First-principles data

At the r²SCAN+U+rVV10 level, Br₄Cs₂Mn [Pnma, No. 62] shows an elastic constant (C44) of 3.3 GPa, an elastic constant (C55) of 5.6 GPa and an elastic constant (C66) of 4.3 GPa.
At the r²SCAN level, Cu₇In₅Zr [Imm2, No. 44] shows a mean Bader charge (Zr) of 1.44 e, a mean Bader charge (Cu) of -0.25 e and a mean Bader charge (In) of 0.06 e.
At the r²SCAN+rVV10 level, SrYScTe4 [P2/m] shows an energy above hull of 36 meV/atom, a cohesive energy of 4.60 eV/atom, a density of 5.08 g/cm³ and a formation energy with spin-orbit coupling of -1.659 eV/atom.
According to r²SCAN, AsFLaRh [P4/nmm, No. 129] has an interband ε2 (0.5 eV) of 33, an interband ε2 (0.75 eV) of 22, an interband ε2 (1 eV) of 9.7, an interband ε2 (1.25 eV) of 7.7, an interband ε2 (1.5 eV) of 8.0 and an interband ε2 (2 eV) of 13.
At the r²SCAN+rVV10 level, Br₆KReTl [P3̄1c, No. 163] shows an energy of formation of -0.9 eV/atom.
At the r²SCAN+rVV10 with HSE06 band edges level, N on Se's site in BaAg2SnSe4 [I222] (in the growth that favours it most) shows a formation energy with Fermi level at valence band top (charge 0) of 3.39 eV and a formation energy with Fermi level at valence band top (charge -1) of 3.42 eV.
According to PET-OMat-S (machine-learned potential), IrTa [Pnma, No. 62] has a volume of 16 Å³/atom. Experiment gives IrTa (Pmma) a volume of 15.47 Å³/atom (diffraction).
According to r²SCAN+U+rVV10, CrO₁₁Si₄ [Pmc2₁, No. 26] has a net moment of 0.0 μB/atom.
According to r²SCAN, static, by perturbation theory, C₅N₆ [P3₂21, No. 154] has a largest static d for like polarisations of 0.82 pm/V and a powder-averaged static d of 0.566 pm/V.
According to r²SCAN and r²SCAN+rVV10, S₆TeTi₂ [C2/m, No. 12] has a static permittivity of 85.
At the r²SCAN+SOC level, valence-band holes in CuORb [I4/mmm, No. 139] (remark: The undoped crystal's own electrons and holes change the coefficient by 10 μV/K or more up to 10¹⁸ per cm³ at 900 K, and the second set's often at heavier doping and lower temperature too. Those values hang on the gap, and on giving electrons and holes the same relaxation time. r2SCAN usually makes a gap too narrow; The holes are so heavy that they may hop rather than move in bands, which the calculation assumes) shows a Seebeck coefficient at 300 K (doping 1e+18 per cm³) of 747 μV/K, a Seebeck coefficient at 300 K (doping 1e+19 per cm³) of 548 μV/K, a Seebeck coefficient at 300 K (doping 1e+20 per cm³) of 349 μV/K and a Seebeck coefficient at 300 K (doping 1e+21 per cm³) of 141 μV/K.
According to TPSS, sulfur at the tellurium position (next to 6 Sn) in PbSeSnTe [R3̄m, No. 166] (1 in every 8 substituted) (remark: doubtful: it includes the strain energy of another functional's geometry) has a substitution energy of 0.0 eV.
At the GGA-PBEsol level, Mg₂STe [I4̄2d, No. 122] shows a volume of 27 Å³/atom.
According to r²SCAN, Al₄La₂MgPd₃ [P4̄m2, No. 115] has an interband ε2 (3 eV) of 6.6 and an interband ε2 (5 eV) of 7.9.
According to r²SCAN50, BaGa₂Te₄ [P4/nbm, No. 125] has a computed band gap of 3.3 eV.
According to r²SCAN+rVV10, a substitutionally disordered alloy of Mn₀.₀₆₂Sn₀.₉₃₈S [Pnma, No. 62] has a mean sizes of spin moments in atomic spheres (Mn) of 4.19 μB.
According to r²SCAN, LaSiAsPH [Pca21] has an energy of formation of -0.8 eV/atom.
At the r²SCAN+rVV10 and r²SCAN level, As₄Ca₃P₂Sr₃ [P6̄2m, No. 189] shows an electron Frohlich coupling of 0.718, an electron polaron binding of 21 meV, an electron polaron mass of 0.28 m_e, a hole Frohlich coupling of 0.834, a hole polaron binding of 24 meV and a hole polaron mass of 0.63 m_e.
At the r²SCAN level, the (12-30) surface of Sr3V2O3S4 [P63] (ending in Sr (out of Sr2O) over O, S, O (out of OS), S (out of OS), VS, SrO (out of Sr2O) and S) shows an outer atoms move out from slab middle (Sr) of -0.33 Å.
At the GGA-PBEsol level, FeGaHfPd [F4̄3m, No. 216] (remark: not the ground state) shows an elastic Debye temperature of 277.3 K.
At the r²SCAN level, Pu₂S₅U [Pnma, No. 62] shows an electrons per atom (filled shells, U 6d) of 2.4, an electrons per atom (filled shells, U 5f) of 2.8, a band centre from the Fermi level (filled shells, U 5f) of -1.32 eV, an electrons per atom (filled shells, Pu 6d) of 2.0, an electrons per atom (filled shells, Pu 5f) of 5.3 and a band centre from the Fermi level (filled shells, Pu 5f) of -1.22 eV.
At the r²SCAN level, Hf₃Rh₂Zr₂ [C2/m, No. 12] shows an interband ε2 (0.5 eV) of 86, an interband ε2 (0.75 eV) of 56, an interband ε2 (1 eV) of 44, an interband ε2 (1.25 eV) of 35, an interband ε2 (1.5 eV) of 25 and an interband ε2 (2 eV) of 20.
At the r²SCAN level, CuMg [P4/mmm, No. 123] (constrained to the MgNi lattice) shows a lowest optical phonon at the zone centre (negative if imaginary) of 282.6 cm⁻¹.
According to r²SCAN with HSE06 band edges, Al on Ge's site in Ca2GeO4 [Pnma] has a zero phonon line (electron capture at charge 0) of 3.42 eV, a relaxation energy (electron capture at charge 0) of 1.25 eV, a mean phonon energy (electron capture at charge 0) of 58 meV, a lower bound on the Huang Rhys factor (electron capture at charge 0) of 21.4, a classical barrier to nonradiative capture (electron capture at charge 0) of 0.95 eV and an emission peak if radiative (electron capture at charge 0) of 2.17 eV.
According to SevenNet-0 (machine-learned potential), CuCd2InSe4 [Cm] has a lowest optical phonon at the zone centre (negative if imaginary) of 32.49 cm⁻¹.
According to r²SCAN+rVV10, I4/mcm Cr5B3(001) on R-3m Bi2Te3(0001) (remark: this method failed a lab check: work of separation) has a work of separation of 2.71 J/m².
At the r²SCAN shifted to the HSE06 gap level, F₆MgSn [P312, No. 149] shows an onset of direct absorption at 1 per μm of 7.76 eV, a computed onset above band gap of 0.16 eV, an onset of direct absorption at 10 per μm of 8.12 eV, a direct absorption at 589 nm of 0.00 per μm and an efficiency of an ideal solar cell 0.5 μm thick by direct absorption of 0.0 %.
According to r²SCAN, YMnSi2 [Cmcm] has a field gradient Vzz (Y) of -1.20 ×10²¹ V/m², a field gradient's asymmetry (Y) of 0.43, a field gradient Vzz (Mn) of -0.32 ×10²¹ V/m², a field gradient's asymmetry (Mn) of 0.87, a quadrupole coupling size (Mn) of 2.55 MHz and a highest NQR line (Mn) of 0.688 MHz.
According to HSE, O₄SnZr [Cmmm, No. 65] has a computed least direct gap of 3.89 eV and a computed band gap with spin-orbit coupling of 3.90 eV.
According to r²SCAN+U, Li₂Na₃O₆Pu [C2/m, No. 12] has an other spins edge below the valence band top of 0.10 eV and an other spins edge above the conduction band bottom of 0.23 eV.
According to r²SCAN+rVV10, Bi₂RuY₃Zr₃ [P6̄2m, No. 189] has a sizes of spin moments (with spin-orbit coupling, Zr) of 0.25 μB, a sizes of spin moments (with spin-orbit coupling, Ru) of 0.28 μB and a net spin moment (with spin-orbit coupling) of 2.72 μB per formula unit.
At the r²SCAN level, O₃TaZn [P1̄, No. 2] shows an elastic constant (C11) of 267 GPa, an elastic constant (C12) of 105 GPa, an elastic constant (C13) of 129 GPa, an elastic constant (C22) of 284 GPa, an elastic constant (C23) of 102 GPa and an elastic constant (C33) of 258 GPa.